gamma-TiAl (P4/mmm) was studied in PBEsol, where its lowest ω_opt(Γ) (< 0 if imaginary) equals 270.8 1/cm, its directionally averaged linear coefficient of thermal expansion (CTE) at 300 K equals 9.205 ×10⁻⁶ K⁻¹, its macroscopic Grüneisen parameter at 300 K equals 1.386, its heat capacity at 300 K under constant pressure equals 46.12 J/(mol K) and its S at 298.15 K equals 48.26 J/(mol K). When TiAl (δ) is measured, the standard entropy is 52.3 J/(mol K) (298 K). When TiAl (L1_0, P4/mmm) is measured, the linear thermal expansion coefficient is 11 10⁻⁶/K.

tetragonal Ti2N2O (No. 139) was studied in r²SCAN, where its lowest ω_opt(Γ) (< 0 if imaginary) equals 207.2 1/cm, its heat capacity at 300 K under constant pressure equals 88.10 J/(mol K) and its S at 298.15 K equals 78.70 J/(mol K).

Within PET-OMAD-S (machine-learned potential), orthorhombic SnPtS4 (No. 74) is found to have a lowest ω_opt(Γ) (< 0 if imaginary) of 57.46 1/cm, a directionally averaged linear coefficient of thermal expansion (CTE) at 300 K of 3.040 ×10⁻⁶ K⁻¹, a macroscopic Grüneisen parameter at 300 K of 0.225, a heat capacity at 300 K under constant pressure of 134.46 J/(mol K) and a S at 298.15 K of 168.18 J/(mol K).

rhombohedral ScAlO3 (No. 148) was studied in PBEsol, where its lowest ω_opt(Γ) (< 0 if imaginary) equals 233.5 1/cm, its average ε_∞ equals 4.178, its directionally averaged linear coefficient of thermal expansion (CTE) at 300 K equals 6.054 ×10⁻⁶ K⁻¹, its macroscopic Grüneisen parameter at 300 K equals 1.273, its heat capacity at 300 K under constant pressure equals 90.15 J/(mol K) and its S at 298.15 K equals 69.30 J/(mol K). When ScAlO3 (Pnma) is measured, the linear thermal expansion coefficient is 9 10⁻⁶/K (283 to 1373 K, high-temperature X-ray powder diffraction).

rhombohedral CdInPTe (No. 160) was studied in r²SCAN, where its lowest ω_opt(Γ) (< 0 if imaginary) equals 37.74 1/cm, its directionally averaged linear coefficient of thermal expansion (CTE) at 300 K equals 5.802 ×10⁻⁶ K⁻¹, its macroscopic Grüneisen parameter at 300 K equals 0.686, its heat capacity at 300 K under constant pressure equals 94.68 J/(mol K) and its S at 298.15 K equals 157.80 J/(mol K).

hcp Cu was studied in PBEsol, where its lowest ω_opt(Γ) (< 0 if imaginary) equals 111.8 1/cm, its directionally averaged linear coefficient of thermal expansion (CTE) at 300 K equals 14.33 ×10⁻⁶ K⁻¹, its linear thermal expansion coefficient perpendicular to the c axis at 300 K equals 14.25 ×10⁻⁶ K⁻¹, its linear expansion coefficient α_∥c at 300 K equals 14.48 ×10⁻⁶ K⁻¹, its macroscopic Grüneisen parameter at 300 K equals 2.040 and its heat capacity at 300 K under constant pressure equals 24.31 J/(mol K). Experimentally, Cu (Fm-3m) has a linear thermal expansion coefficient of 17 10⁻⁶/K (mean value) and a heat capacity of 24.5 J/(mol K) (solid). Experimentally, Cu (fcc, Fm-3m) has a linear thermal expansion coefficient of 16.5 10⁻⁶/K (298 K). Experimentally, Cu (phase not stated) has a linear thermal expansion coefficient of 16.7 10⁻⁶/K (298 K, commercial material) and a Grüneisen parameter of 2 (normal density).

Within PBEsol, orthorhombic GaAl5P6 (No. 25) is found to have a lowest ω_opt(Γ) (< 0 if imaginary) of 80.11 1/cm, a directionally averaged linear coefficient of thermal expansion (CTE) at 300 K of 2.888 ×10⁻⁶ K⁻¹, a macroscopic Grüneisen parameter at 300 K of 0.443, a heat capacity at 300 K under constant pressure of 250.2 J/(mol K) and a S at 298.15 K of 269.4 J/(mol K).

orthorhombic HfSn2GeO8 (No. 35) was studied in PBEsol, where its lowest ω_opt(Γ) (< 0 if imaginary) equals 94.54 1/cm, its average ε_∞ equals 4.586, its directionally averaged linear coefficient of thermal expansion (CTE) at 300 K equals 3.749 ×10⁻⁶ K⁻¹, its macroscopic Grüneisen parameter at 300 K equals 0.858, its heat capacity at 300 K under constant pressure equals 225.5 J/(mol K) and its S at 298.15 K equals 215.4 J/(mol K).

orthorhombic PbGeSi4 (No. 44) was studied in PBEsol, where its lowest ω_opt(Γ) (< 0 if imaginary) equals 53.88 1/cm, its directionally averaged linear coefficient of thermal expansion (CTE) at 300 K equals 3.268 ×10⁻⁶ K⁻¹, its macroscopic Grüneisen parameter at 300 K equals 0.453, its heat capacity at 300 K under constant pressure equals 129.90 J/(mol K) and its S at 298.15 K equals 168.48 J/(mol K).

orthorhombic PbSnSSe (No. 25) was studied in PBEsol, where its lowest ω_opt(Γ) (< 0 if imaginary) equals 34.21 1/cm, its directionally averaged linear coefficient of thermal expansion (CTE) at 300 K equals 13.32 ×10⁻⁶ K⁻¹, its macroscopic Grüneisen parameter at 300 K equals 1.229, its heat capacity at 300 K under constant pressure equals 98.80 J/(mol K) and its S at 298.15 K equals 185.36 J/(mol K).

tetragonal SrAuO2 (No. 123) was studied in PBEsol, where its lowest ω_opt(Γ) (< 0 if imaginary) equals 47.23 1/cm, its directionally averaged linear coefficient of thermal expansion (CTE) at 300 K equals 19.79 ×10⁻⁶ K⁻¹, its linear thermal expansion coefficient perpendicular to the c axis at 300 K equals 8.091 ×10⁻⁶ K⁻¹, its linear expansion coefficient α_∥c at 300 K equals 43.19 ×10⁻⁶ K⁻¹, its macroscopic Grüneisen parameter at 300 K equals 2.255 and its heat capacity at 300 K under constant pressure equals 95.20 J/(mol K).

Within PBEsol, hexagonal Hf2S (No. 194) is found to have a lowest ω_opt(Γ) (< 0 if imaginary) of 74.99 1/cm, a directionally averaged linear coefficient of thermal expansion (CTE) at 300 K of 6.411 ×10⁻⁶ K⁻¹, a linear thermal expansion coefficient perpendicular to the c axis at 300 K of 5.216 ×10⁻⁶ K⁻¹, a linear expansion coefficient α_∥c at 300 K of 8.801 ×10⁻⁶ K⁻¹, a macroscopic Grüneisen parameter at 300 K of 1.337 and a heat capacity at 300 K under constant pressure of 70.80 J/(mol K).

Within PET-OMAD-S (machine-learned potential), cubic ScPtBi (No. 216) is found to have a lowest ω_opt(Γ) (< 0 if imaginary) of 133.5 1/cm, a directionally averaged linear coefficient of thermal expansion (CTE) at 300 K of 10.44 ×10⁻⁶ K⁻¹, a macroscopic Grüneisen parameter at 300 K of 1.836, a heat capacity at 300 K under constant pressure of 72.99 J/(mol K) and a S at 298.15 K of 115.47 J/(mol K).

Within r²SCAN, cubic Nb2VMo (No. 216) is found to have a lowest ω_opt(Γ) (< 0 if imaginary) of 193.9 1/cm, a directionally averaged linear coefficient of thermal expansion (CTE) at 300 K of 7.285 ×10⁻⁶ K⁻¹, a macroscopic Grüneisen parameter at 300 K of 1.764, a heat capacity at 300 K under constant pressure of 97.76 J/(mol K) and a S at 298.15 K of 125.96 J/(mol K).

Within PBEsol, monoclinic GeTiO4 (No. 13) is found to have a lowest ω_opt(Γ) (< 0 if imaginary) of 164.4 1/cm, a directionally averaged linear coefficient of thermal expansion (CTE) at 300 K of 5.809 ×10⁻⁶ K⁻¹, a macroscopic Grüneisen parameter at 300 K of 1.317, a heat capacity at 300 K under constant pressure of 109.02 J/(mol K) and a S at 298.15 K of 88.56 J/(mol K).

cubic PdSn2 (No. 225) was studied in PET-OMAD-S (machine-learned potential), where its lowest ω_opt(Γ) (< 0 if imaginary) equals 129.7 1/cm, its directionally averaged linear coefficient of thermal expansion (CTE) at 300 K equals 13.86 ×10⁻⁶ K⁻¹, its macroscopic Grüneisen parameter at 300 K equals 2.004, its heat capacity at 300 K under constant pressure equals 74.82 J/(mol K) and its S at 298.15 K equals 131.61 J/(mol K).

Within PBEsol, rhombohedral YScP2 (No. 166) is found to have a lowest ω_opt(Γ) (< 0 if imaginary) of 170.7 1/cm, a directionally averaged linear coefficient of thermal expansion (CTE) at 300 K of 8.998 ×10⁻⁶ K⁻¹, a linear thermal expansion coefficient perpendicular to the c axis at 300 K of 9.164 ×10⁻⁶ K⁻¹, a linear expansion coefficient α_∥c at 300 K of 8.667 ×10⁻⁶ K⁻¹, a macroscopic Grüneisen parameter at 300 K of 1.403 and a heat capacity at 300 K under constant pressure of 91.00 J/(mol K).

orthorhombic InAl2As3 (No. 31) was studied in PBEsol, where its lowest ω_opt(Γ) (< 0 if imaginary) equals 44.71 1/cm, its directionally averaged linear coefficient of thermal expansion (CTE) at 300 K equals 3.856 ×10⁻⁶ K⁻¹, its macroscopic Grüneisen parameter at 300 K equals 0.498, its heat capacity at 300 K under constant pressure equals 136.32 J/(mol K) and its S at 298.15 K equals 191.28 J/(mol K).

TiNiAl2 (Cmcm) was studied in PBEsol, where its lowest ω_opt(Γ) (< 0 if imaginary) equals 158.6 1/cm, its directionally averaged linear coefficient of thermal expansion (CTE) at 300 K equals 9.908 ×10⁻⁶ K⁻¹, its macroscopic Grüneisen parameter at 300 K equals 1.560, its heat capacity at 300 K under constant pressure equals 90.60 J/(mol K) and its S at 298.15 K equals 98.04 J/(mol K).

AlB2-type NbB2 was studied in PET-OMAD-S (machine-learned potential), where its lowest ω_opt(Γ) (< 0 if imaginary) equals 402.6 1/cm, its directionally averaged linear coefficient of thermal expansion (CTE) at 300 K equals 8.115 ×10⁻⁶ K⁻¹, its linear thermal expansion coefficient perpendicular to the c axis at 300 K equals -4.010 ×10⁻⁶ K⁻¹, its linear expansion coefficient α_∥c at 300 K equals 32.36 ×10⁻⁶ K⁻¹, its macroscopic Grüneisen parameter at 300 K equals 2.014 and its heat capacity at 300 K under constant pressure equals 50.64 J/(mol K). Measurements on it find a linear thermal expansion coefficient of 8 10⁻⁶/K (300 to 1300 K), a linear thermal expansion coefficient of 5.51 10⁻⁶/K (polycrystal, in the basal plane, 298 to 1023 K, high-temperature X-ray diffraction), a linear thermal expansion coefficient of 8.5 10⁻⁶/K (powder, along c, 300 K, high-temperature X-ray diffraction) and a heat capacity of 11.445 cal/(mol K) (298 K).

Within r²SCAN, tetragonal PtAg3 (No. 123) is found to have a lowest ω_opt(Γ) (< 0 if imaginary) of 71.17 1/cm, a directionally averaged linear coefficient of thermal expansion (CTE) at 300 K of 15.70 ×10⁻⁶ K⁻¹, a macroscopic Grüneisen parameter at 300 K of 2.580, a heat capacity at 300 K under constant pressure of 101.64 J/(mol K) and a S at 298.15 K of 168.16 J/(mol K).

Ni2AuPb (Fm-3m) was studied in PET-OMAD-S (machine-learned potential), where its lowest ω_opt(Γ) (< 0 if imaginary) equals 117.5 1/cm, its directionally averaged linear coefficient of thermal expansion (CTE) at 300 K equals 17.22 ×10⁻⁶ K⁻¹, its macroscopic Grüneisen parameter at 300 K equals 2.837, its heat capacity at 300 K under constant pressure equals 101.00 J/(mol K) and its S at 298.15 K equals 170.16 J/(mol K).

cubic ZrAuGa (No. 216) was studied in PET-OMAD-S (machine-learned potential), where its lowest ω_opt(Γ) (< 0 if imaginary) equals 170.2 1/cm, its directionally averaged linear coefficient of thermal expansion (CTE) at 300 K equals 8.142 ×10⁻⁶ K⁻¹, its macroscopic Grüneisen parameter at 300 K equals 1.673, its heat capacity at 300 K under constant pressure equals 72.21 J/(mol K) and its S at 298.15 K equals 106.77 J/(mol K).

cubic Ba2RhVO6 (No. 225) was studied in r²SCAN, where its lowest ω_opt(Γ) (< 0 if imaginary) equals 134.3 1/cm, its directionally averaged linear coefficient of thermal expansion (CTE) at 300 K equals 10.14 ×10⁻⁶ K⁻¹, its macroscopic Grüneisen parameter at 300 K equals 2.023, its heat capacity at 300 K under constant pressure equals 205.9 J/(mol K) and its S at 298.15 K equals 210.8 J/(mol K).